First-principles data

Task: estimate the r2SCAN+U and HSE06 result for Zn2NiTeO6 (C2/c, #15).
Answer: ω_LO,max 764 cm-1

Q: What does r2SCAN give for γ-TiCu (P4/nmm)?
A: The formation energy from the elements is -0.14 eV atom⁻¹.
As measured, it has a formation enthalpy of -22.25 kJ/mol (calorimetry).

Q: What does r2SCAN+U give for Bi2CoMnO6 (C2/c, #15)?
A: The largest site-resolved magnetic moment is 2.75 μB, the saturation magnetization is 0.59 T and the FM stabilisation energy against the most favourable competing order is 7 meV per magnetic atom.

Q: What does r2SCAN+rVV10 give for SrZn(CN2)2 (Pnma, #62)?
A: The net spin moment is 0.00 Bohr magnetons per atom.